First-principles data

- amorphous 94SiO₂·6GeO₂: r2SCAN+rVV10 (remark: a learned potential made the glass) density 2.281 g/cm³, Young's modulus 66.927 GPa, mean coordination of the cations 4.010, mean bond length 1.628 Å, formation energy -2.886 eV/atom
- C14H8S2 (space group P21/c), on the lattice of C14H8Se2: r2SCAN+D3(BJ) (remark: doubtful) hole mass (harmonic mean over directions) 3.037 m_e
- ScSi (010)/ZnAs₂ (100): r2SCAN+rVV10 with HSE06 band edges (remark: this method failed a lab check: a barrier's change between two metals on one substrate) electron barrier 0.71 eV, hole barrier 0.17 eV
- Y₂Rh₅AgGe₂ (space group P4/mbm): r2SCAN meta-GGA quadrupole coupling size (Ge) 17.1 MHz, highest NQR line (Ge) 2.80 MHz
- Mn₁₀Ge₃Si₃ (space group P6̄2m): r2SCAN meta-GGA elastic constant (C11) 254 GPa, elastic constant (C12) 119 GPa, elastic constant (C13) 33.3 GPa, elastic constant (C33) 290 GPa, elastic constant (C44) 63.9 GPa
- Sr3Zn2Ga4 (space group P-6m2): r2SCAN meta-GGA mean Bader charge (Sr) 1.38 e, mean Bader charge (Zn) -0.59 e, mean Bader charge (Ga) -0.74 e
- Y₄CTe₂S (space group P2/m): r2SCAN meta-GGA (remark: metallic, and in good metals electrons carry most of the heat) bulk over shear modulus 1.49, longitudinal sound speed 5.21 km/s, transverse sound speed 3.10 km/s, mean sound speed 3.44 km/s, Debye temperature 356 K, minimum lattice thermal conductivity 0.77 W/(m K)
- a-As₃₀Te₂₀Se₅₀: r2SCAN+rVV10 (remark: a learned potential made the glass) harmonic heat capacity (500 K) 0.281 J/(g K), harmonic heat capacity (600 K) 0.282 J/(g K)
- BaNiRhCu (space group R3m): r2SCAN meta-GGA plasma frequency 3.01 eV, rms Fermi velocity 4.06 ×10⁵ m/s, resistivity times mean free path 22.5 ×10⁻¹⁶ Ω m², lowest plasma frequency 1.59 eV, highest plasma frequency 3.51 eV, resistivity times mean free path along best axis 16.1 ×10⁻¹⁶ Ω m²
- KLaSe₂ (space group R3̄m): r2SCAN+rVV10 electron effective mass 0.65 m_e
- Ag2CuFeF7 (space group C2/c), (11-1) surface, ending in F over F and F and, on the other side, ending in 2 F over F: r2SCAN+U mean surface energy 0.60 J/m², filled surface states above valence top 0.26 eV, empty surface states below conduction bottom 0.17 eV, mean tensile surface stress averaged over directions 1.0 N/m
- HgPF₆Br (space group P1), sheet, 2 layers thick: HSE12+SOC (remark: doubtful) hole mass (harmonic mean over directions) 1.002 m_e
- YScPd4Zn2 (space group R-3m): r2SCAN meta-GGA states at the Fermi level 0.51 per eV per atom
- Si2STeSe2 (space group Cm): optPBE-vdW volume 31 Å³/atom
- Ho2O3 (space group C2/m): r2SCAN shifted to the HSE06 gap refractive index at long wavelengths 1.95, electronic permittivity 3.82, refractive index at 589 nm 1.98, birefringence at long wavelengths 0.040, birefringence at 589 nm 0.043, Abbe number 48 [expt.: refractive index = 2.03 (B-type, at 589 nm, only one index listed); Ho2O3 (phase not stated): electronic permittivity = 3.56 (optical-region permittivity, evaporated thin film, amorphous or polycrystalline)]
- LaCuZnIn (space group F4̄3m): r2SCAN meta-GGA unscreened plasma energy of free electrons 5.60 eV, lowest plasmon 12.73 eV, plasmonic quality −ε1/ε2 at 633 nm 0.61, sunlight absorbed by an opaque piece 38 %, daylight through a 10 nm film 29 %, mean interband ε2 from 800 to 2500 nm 22
- LiIr2Zn4 (space group I4/mmm): r2SCAN meta-GGA bulk modulus 142 GPa
- Ba₂Te₃O₁₀ (space group C2/m): r2SCAN meta-GGA nearest neighbours (Te–O) 1.84 Å, nearest neighbours (Ba–O) 2.73 Å
- SrIrSb₂ (space group Cmcm): r2SCAN+rVV10 states at the Fermi level 0.40 per eV per atom
- CaNi₅B₂ (space group Immm): r2SCAN meta-GGA elastic constant (C11) 251 GPa, elastic constant (C12) 136 GPa, elastic constant (C13) 127 GPa, elastic constant (C22) 277 GPa, elastic constant (C23) 103 GPa, elastic constant (C33) 221 GPa
- MgCdZn₄Te₆ (space group P3m1): r2SCAN meta-GGA calculated band gap 1.5 eV
- amorphous Si51Al49 oxynitride with 31% N: r2SCAN+rVV10 (remark: a learned potential made the glass; this method failed its lab check; its conductivities tend to be low) Allen-Feldman thermal conductivity at 300 K 1.23 W/(m K), thermal diffusivity at 300 K 0.566 mm²/s
- Pt₃AgCu₄ (space group Pmm2), uniaxial strain ∥ [010]: -2%: r2SCAN+D3(BJ)-ATM density of states within about 0.2 eV of the Fermi level 0.445 states/eV per atom, energy relative to the unstrained cell 1.012 meV/atom, uniaxial stress, positive in tension -1.230 GPa
- CsPbBiBr₆ (space group P312): HISS calculated band gap 4.2 eV
- SrAgIn3 (space group I4mm): r2SCAN meta-GGA electrons per atom (filled shells, Ag 4d) 9.8, band centre from the Fermi level (filled shells, Ag 4d) -5.18 eV, electrons per atom (filled shells, In 5s) 1.2, band centre from the Fermi level (filled shells, In 5s) -5.43 eV, electrons per atom (filled shells, In 5p) 2.3, band centre from the Fermi level (filled shells, In 5p) -2.64 eV
- LiAc(SO4)2 (space group P-3m1): r2SCAN meta-GGA mean Bader charge (Li) 0.93 e, mean Bader charge (Ac) 2.44 e, mean Bader charge (S) 4.10 e, mean Bader charge (O) -1.45 e
- PrIn₂Cl₅ (space group Pnma): r2SCAN+rVV10 rms displacement at 298 K (Cl, a) 0.160 Å, rms displacement at 298 K (Cl, b) 0.152 Å, rms displacement at 298 K (Cl, c) 0.149 Å
- BaRuO₃ (barium ruthenate) (space group P6₃mc), biaxial ε∥ = +3%, (101̄0) plane: r2SCAN meta-GGA volume 15 Å³/atom [expt.: unstrained BaRuO3 (R-3m): volume = 13.78 Å³/atom (diffraction)]
- Tc3NiP4 (space group Pm): r2SCAN meta-GGA reflectance (450 nm) 44 %, reflectance (550 nm) 48 %, reflectance (633 nm) 49 %, reflectance (650 nm) 50 %
- RhGe/GaN (101̄0) Schottky junction: r2SCAN with HSE06 band edges (remark: this method failed its lab check) electron barrier 0.77 eV, hole barrier 2.39 eV
- CoIr (space group P4/mmm): r2SCAN meta-GGA resistivity times mean free path along worst axis 10.4 ×10⁻¹⁶ Ω m²
- BaSc₂Ni₉ (space group R3̄m): r2SCAN meta-GGA elastic constant (C11) 194 GPa, elastic constant (C12) 100 GPa, elastic constant (C13) 94.0 GPa, elastic constant (C33) 233 GPa, elastic constant (C44) 52.0 GPa, elastic constant (C14) 13.9 GPa